Computed values

Cr6C2N (P-31m)
functional: r2SCAN
electric field gradient Vzz at Cr: -3.24 ×10²¹ V/m²
EFG asymmetry parameter η at the Cr site: 0.74
magnitude of e²qQ/h at the Cr site: 11.7 MHz
highest-frequency Cr NQR line: 6.38 MHz
electric field gradient Vzz at C: 0.38 ×10²¹ V/m²
EFG asymmetry parameter η at the C site: 0.80

MgZn3O4 (Cm)
functional: HSE06
computed bandgap energy: 3.06 eV
observed: MgZn3O4 (alloy, P63mc): band gap = 3.83 eV (film, optical absorption)

alpha-KGW
functional: r2SCAN
convex hull distance ΔE_hull: 6 meV/atom
E_coh: 6.37 eV/atom
calculated density: 7.14 g/cc
formation energy with SOC: -2.731 eV/atom
observed: density = 7.27 g/cm³ (single crystal)

YIr2(111) (Fd-3m)/ZrTe2(0001) (P-3m1) interface
functional: r²SCAN+rVV10
work per unit area to separate the interface into two free surfaces: 1.84 J/m^2
minimum distance across the interface d_min: 2.47 angstrom